First-principles data

RbSr4(BO3)3 (Ama2)
functional: HSE06
computed bandgap energy: 6.1 eV

SrW6S8 (R-3)
functional: r²SCAN
electric field gradient (EFG) Vzz at strontium nuclei: -7.84 ×10²¹ V/m²
quadrupole asymmetry parameter for strontium: 0.00
absolute value of eQV_zz/h at the strontium nucleus: 57.8 MHz
Sr NQR frequency ν_NQR (highest line): 9.64 MHz
electric field gradient (EFG) Vzz at tungsten nuclei: -7.59 ×10²¹ V/m²
quadrupole asymmetry parameter for tungsten: 0.78

HfTi7S8 (P-6m2)
functional: GGA-PBEsol
formation energy from the elements: -1.6 eV per atom

C11H21AuCl4N2 (Cmc21)
functional: r²SCAN+rVV10
formation energy from the elements: -0.2 eV per atom

Ti4ZrN4 (I4/m), biaxially strained by -4.5% in the (001) plane
functional: r²SCAN+SOC
remark: doubtful: the average over energy may be far from the value at the Fermi level itself, and can even change the other way
electronic density of states near the Fermi level (within about 0.2 eV): 0.421 states/eV per atom

In2S3 (R-3)
functional: r²SCAN with spin–orbit coupling
SOC-induced valence-band spin splitting: 0.00 meV
k-linear spin-splitting coefficient of the valence band: 0.00 eV Å
spin-orbit-induced spin splitting in the conduction band: 0.00 meV
spin-splitting coefficient α for conduction electrons: 0.00 eV Å

M'-YTaO4 (P2/c), electrons
functional: r²SCAN with spin–orbit coupling
(S²σ/τ)_max at room temperature: 11 ×10¹⁰ W/(m K² s)
(S²σ/τ)_max at T = 600 K: 22 ×10¹⁰ W/(m K² s)
(S²σ/τ)_max at T = 900 K: 28 ×10¹⁰ W/(m K² s)

Ni7Pd3 (C2/m), (11-2) face
functional: r²SCAN
work function: 4.7 eV

Sc4RhCu2Zn (R-3m)
functional: r²SCAN
imaginary part of the interband dielectric function at 0.5 eV: 99
imaginary part of the interband dielectric function at 0.75 eV: 34
imaginary part of the interband dielectric function at 1 eV: 17
imaginary part of the interband dielectric function at 1.25 eV: 13
imaginary part of the interband dielectric function at 1.5 eV: 10
imaginary part of the interband dielectric function at 2 eV: 9.8

AlNb3O6 (P6322)
functional: G0W0 with spin-orbit coupling
computed bandgap energy: 2.1 eV

RhSn (P63/mmc)
functional: optB88-vdW
lowest Γ-point phonon frequency excluding acoustic modes (imaginary reported as negative): 134.2 cm^-1

NaGaSeS (I212121)
functional: r²SCAN+rVV10
me* along a: 0.26 m_e
me*[010]: 0.28 m_e
electron effective mass along the c axis: 0.28 m_e

ordered SrSe0.25S0.75 (C2/m)
functional: r²SCAN+rVV10
average electron effective mass: 0.41 m_e

Mg4Pt7Ga6 (Im-3m)
functional: r²SCAN
N(EF) with SOC: 0.34 per eV per atom

CsSrTeF (P4/nmm)
functional: vdW-DF3-opt2
C44: 7.57 GPa
maximum zone-centre vibrational frequency of the computational cell: 238.5 cm^-1
isotropic Poisson ratio (VRH): 0.337
aggregate compressional wave velocity VP: 2.896 km s⁻¹
shear sound speed (polycrystalline): 1.436 km s⁻¹
θD from elastic constants: 153.1 K

SrZnO2 (R-3m)
functional: r²SCAN
ρ_calc: 5.907 g/cm^3
mean distance to the closest neighbouring atom: 2.301 Å
cell parameter a: 3.357 Å
c lattice constant: 15.99 Å
average nearest-neighbor distance at the 6-coordinate Zn site: 2.244 Å

fergusonite LuTaO4 (C2/c), conduction electrons
functional: HSE06 with spin–orbit coupling
(S²σ/τ)_max at room temperature: 15 ×10¹⁰ W/(m K² s)
(S²σ/τ)_max at T = 600 K: 28 ×10¹⁰ W/(m K² s)
(S²σ/τ)_max at T = 900 K: 34 ×10¹⁰ W/(m K² s)

rhombohedral Sb2Te3 (R-3m), applied [11-20]–[0001] shear of +2.4%
functional: HSEsol
computed min. direct gap: 0.376 eV

Y6Sn2AsTe3 (C2/m)
functional: r²SCAN+rVV10
free-carrier plasma energy without interband screening: 2.96 eV
lowest unscreened intraband plasma energy over electric-field directions: 2.74 eV
lowest plasmon energy ħω_pl: 15.26 eV
fraction of incident sunlight absorbed by an opaque specimen: 62 %
T_vis of a 10 nm film: 42 %
bandwidth of hyperbolic dispersion: 0.00 eV

C22H14 (P21), substitutional Al on the C site (AlC), at (0.45, 0.62, 0.85), Wyckoff 2a
functional: r²SCAN+rVV10 with HSE06 band edges
zero-phonon line energy E_ZPL for capture of a hole by the defect with charge -1: 1.96 eV
lattice relaxation energy for hole capture by the -1 charge state: 0.12 eV
⟨ħω⟩ (h⁺ capture, initial q = -1): 104 meV
classical energy barrier for hole capture by multiphonon emission at charge -1: 7.35 eV
emission peak energy for radiative hole capture in charge state -1: 1.84 eV
luminescence band width at room temperature for capture of a hole by the defect with charge -1: 0.26 eV

TaNbTi (Imma)
functional: HSE06
electronic density of states near the Fermi level (within about 0.2 eV): 0.970 states/eV per atom
GH: 38.84 GPa
Hill Young's modulus EH: 108.1 GPa
isotropic Poisson ratio (VRH): 0.392
aggregate compressional wave velocity VP: 4.660 km s⁻¹
shear sound speed (polycrystalline): 1.963 km s⁻¹

beta-CaB4O7, substitutional Cl on the O site (ClO), at (0, 0.78, 0.6), Wyckoff 2a
functional: r²SCAN with HSE06 band edges
remark: further charges may be stable
(1+/1-) defect level above the top of the valence band: 5.58 eV
(1+/1-) defect level below the bottom of the conduction band: 3.01 eV

Nb2RuAu (P4/mmm)
functional: r²SCAN
reflectance at a wavelength of 450 nm: 57 %
reflectance at a wavelength of 550 nm: 62 %
reflectance at a wavelength of 633 nm: 63 %
reflectance at a wavelength of 650 nm: 63 %

LiBiMgBr6 (P-31c)
functional: r²SCAN+rVV10
shortest Mg–Br bond length: 2.68 Å
shortest Li–Br bond length: 2.79 Å
shortest Bi–Br bond length: 2.86 Å

Y2CoRhAl (Imm2)
functional: r²SCAN
(ρλ)_max (worst transport axis): 52.5 ×10⁻¹⁶ Ω m²

FeIr2Rh (I-4m2)
functional: PBEsol+DMFT
maximum dynamically screened moment of a d shell in the paramagnetic state: 1.644 μ_B
max. instantaneous d moment: 2.344 μ_B
quasiparticle mass renormalisation: 2.323

Pr2Co2Al (C2/c)
functional: r²SCAN
Pr 5d orbital occupancy per atom: 2.4
Pr 5d-band center vs. EF (occupied states): -1.94 eV
Co 3d orbital occupancy per atom: 7.9
Co 3d-band center vs. EF (occupied states): -1.81 eV
Al 3p orbital occupancy per atom: 2.3
Al 3p-band center vs. EF (occupied states): -2.11 eV

HfMnGe (P-62m)
functional: r²SCAN
remark: doubtful: two programs disagree under PBEsol
degree of spin polarisation around EF: -11.01 %
highest spin moment of any atom: 3.445 μ_B

chalcopyrite ZnSnP2 (I-42d), +3% uniaxial strain along [110]
functional: GGA-PBEsol
lowest Γ-point phonon frequency excluding acoustic modes (imaginary reported as negative): 80.51 cm^-1
Tr(κL)/3 at room temperature: 34.41 W/mK
κL (⊥ c, 300 K): 33.99 W/mK
c-axis lattice thermal conductivity at room temperature: 35.25 W/mK
Tr(κL)/3 at room temperature with zero isotopic mass variance: 39.16 W/mK
experiment: unstrained ZnSnP2 (I-42d): thermal conductivity = 4.2 W/(m K) (polycrystal, 300 K, flash thermal diffusivity)

palladium ditelluride (0001) [P-3m1] covered by Y4C5 (110) [Pbam]
functional: r²SCAN+rVV10
work of separation W_sep: 1.42 J m-2
shortest distance across the interface: 2.91 Å
work function difference (film minus the substrate): -1.19 eV

Cs2Na3InO4 (P21/c)
functional: r²SCAN
O 2p orbital occupancy per atom: 5.2
occupied O 2p band center relative to the valence band maximum: -0.73 eV

NiNb2O6 (P42/mnm), (001) face, terminated by half a plane of NiO2, with NbO2 beneath, from the bulk band edges
functional: r²SCAN+U
surface electron affinity χ: 3.7 eV